Computed values

We ran r2SCAN on Mn5PtSn2 (Amm2) and found that its formation enthalpy is -0.2 eV per atom.
We ran r2SCAN+rVV10 on Na2SrS2 (P-3m1) and found that its formation enthalpy is -1.7 eV per atom.
When spinel CdMn2O4 is calculated with r2SCAN+rVV10, the formation enthalpy is -1.9 eV per atom.
We ran r2SCAN on CsBiTa2O7 (Pmc21) and found that its formation enthalpy is -2.6 eV per atom.
When BaCa2F6 (Immm) is calculated with r2SCAN, the formation enthalpy is -4.2 eV per atom.
We ran optB86b-vdW on InC2N3 (P-1) and found that its formation enthalpy is 0.3 eV per atom.
Experiment gives YbMg2 (P63/mmc) a formation enthalpy of -41 kJ/mol (by high-temperature drop calorimetry). When YbMg2 (Fd-3m) is calculated with r2SCAN, the formation enthalpy is -0.1 eV per atom.
Measurements on SnS (Pnma) find a formation enthalpy of -100.42 kJ/mol (298 K). We ran r2SCAN+rVV10 on SnS (Ama2) and found that its formation enthalpy is -0.5 eV per atom.